According to lab measurements, Fe3Ga (Fm-3m, Z = 4) has a unit cell volume of 196.3 Å³.

In the laboratory, TbH20C4N8Cl3O6 (Fdd2, 336 atoms per cell, 293 K, diffraction) shows a unit cell volume of 3731 Å³.